First-principles data

A sheet of WReMoS3Se3 was studied in GGA-PBEsol, where its energy of mixing from WMo2S3Se3 and WRe2S3Se3 as such sheets equals 23.44 meV/atom.
Within our DFT code (r2SCAN), AlAs containing 20% InAs, grown at 900 °C at an anion share of 0.85 and doped with cadmium (10^19 cm⁻³) and tellurium (10^18.7 cm⁻³) is found to have a log10 of the holes per cm³ of 17.86, a log10 of the solubility per cm³ of 19.85 and a supersaturation of -0.0866 eV.
Within our DFT code (r2SCAN), AlSb:Ge (N_Ge = 10^18.7 cm⁻³, T_growth = 900 °C, anion share = 0.4) is found to have a log10 of the holes per cm³ of 18.70 and a supersaturation of -0.622 eV.
Experiment gives MgH2 (P42/mnm) a density of 1.42 g/cm³ (TiO2 type) and a cohesive energy of 658.3 kJ/mol (298.15 K, atomisation enthalpy at 298 K). Within r²SCAN, α-MgH2 is found to have a density of 1.46 g/cm³, an energy above competing phases of -269 meV/atom and a cohesive energy of 2.39 eV/atom.
NaLiZnCl4 (sodium lithium zinc chloride) (Pc) was studied in r2SCAN+rVV10, where its energy of formation equals -1.79 eV per atom.
Within GGA-PBEsol, Al3 As1 Sb2 (I-4m2) is found to have a volume of 26.9 Å³ per atom.
D022 TiAl3 (I4/mmm) was studied in EAM (force field) (remark: doubtful: it relaxed to a cell whose proportions differ from the given one's by over 8%), where its volume equals 17.1 Å³ per atom.
Cs2HgZnF6 (cesium mercury zinc fluoride) (Fm-3m) was studied in HSE, where its calculated least direct gap equals 3.80 eV.
calcite CaCO3 was studied in DFT-LDA, where its hole mass (harmonic mean over directions) equals 2.314 m_e.
Within optB86b-vdW, I6 O1 P2 S1 (P1) is found to have a density of 3.83 g/cm³ and an energy above competing phases of 108 meV/atom.
Within EAM (force field), intermetallic Cu3Al2(001) surface (C2/m) (film 8.6 angstroms in thickness) is found to have a surface energy of 1.56 J/m².
CrTiO3F (Cc) was studied in GGA-PBE, where its volume equals 10.8 Å³ per atom.
Within r²SCAN, MoP4 (molybdenum phosphide) (C2/c) is found to have an energy of formation of -0.40 eV per atom.
Within r2SCAN+rVV10, Cl1 F2 Si1 (P2_1/c) is found to have a density of 2.20 g/cm³, an energy above competing phases of 40 meV/atom and a cohesive energy of 4.53 eV/atom.
Ge, doped with 10^15.1 cm⁻³ Ga, grown at 600 °C was studied in VASP (PBEsol), where its log10 of the holes per cm³ equals 18.78, its acceptor level equals 0.00790 eV and its supersaturation equals -1.61 eV.
The (100) surface of CoNbO4 (cobalt niobium oxide) (C2/m) (film 11.5 angstroms in thickness) was studied in BLYP (remark: doubtful: the cells may differ in a second way, such as a distortion that only some of them made, so their differences needn't come from the stated change), where its surface electron affinity equals 6.53 eV.
Co7NiCu2 (R-3m) (double counting: fixed, kelvin: 600) was studied in PBEsol+DMFT at 600 K with a fixed double counting, paramagnetic, where its paramagnet's gap by DMFT equals 0.0 eV, its mass enhancement by DMFT equals 2.1, its electronic heat capacity coefficient γ by DMFT, per formula unit equals 104.1 mJ/(mol K²), its paramagnet's largest lasting local moment along one axis by DMFT equals 0.8 μB and its largest instantaneous local moment along one axis by DMFT equals 1.62 μB.
Within HSE, Li1 S1 Si6 (C2/m) is found to have a calculated band gap of 1.36 eV.
Within HSE, BaTm2NiO5 (barium thulium nickel oxide) (P4/mbm) (remark: 4f levels left out) is found to have a calculated band gap of 4.32 eV.
Mg2CdF6 (magnesium cadmium fluoride) (R-3) was studied in r2SCAN+rVV10, under hydrostatic pressure, where its bulk modulus under hydrostatic pressure equals 28 GPa.
KIrF6 (potassium iridium fluoride) (R-3) was studied in r²SCAN, where its net moment equals 0.00 μB per atom.
A nanosheet of CdCl2 (cadmium chloride) (P-4m2) (1L) was studied in r2SCAN+rVV10, where its cleavage energy equals 0.20 J/m².
Within r²SCAN, PbPtO2 (lead platinum oxide) (Imma) is found to have a density of 11.69 g/cm³, an energy above competing phases of 10 meV/atom and a cohesive energy of 4.45 eV/atom.
Within r²SCAN, intermetallic Li2InAlSn2 (P-4m2) is found to have a density of 4.62 g/cm³ and a cohesive energy of 2.87 eV/atom.
Within r2SCAN+rVV10, InGa3AlP5 (indium gallium aluminum phosphide) (R3m) is found to have a hole mass (harmonic mean over directions) of 0.296 m_e.
Within HSE, PdSO4 (C2/c) is found to have a net moment of 0.00 μB per atom.
Measurements on Li2Te (Fm-3m) at ambient pressure find a volume of 22.93 Å³/atom (diffraction). antifluorite Li2Te (Fm-3m) (at 3 GPa) was studied in PET-OMat-S (machine-learned potential), where its volume equals 20.9 Å³ per atom.
Experimentally, K2O (anti-fluorite, Fm-3m) has a formation enthalpy of -86.4 kcal/mol (298 K). Within HSE, K2O (potassium oxide) (Imma) is found to have an energy of formation of -0.82 eV per atom.
Measurements on unstrained ZnSe (zinc blende, F-43m) find a highest zone-centre phonon of 205 cm⁻¹ (powder, 300 K, Raman scattering). cubic ZnSe (ε_biax = +2% in the (111) plane, all other strains zero) was studied in PET-OMat-S+D3(BJ) (machine-learned potential) (remark: without LO-TO splitting), where its top optical phonon equals 198 cm⁻¹.
HgZnS2 (P3m1) was studied in DFT-LDA, where its hole mass (harmonic mean over directions) equals 0.146 m_e.
A nanosheet of 3R-MoSe2 (3L) was studied in SevenNet-l3i5+D3(BJ) (machine-learned potential), where its cleavage energy equals 0.56 J/m².
HgCo3O6 (mercury cobalt oxide) (C2/m) was studied in r2SCAN+U, where its net moment equals 0.00 μB per atom.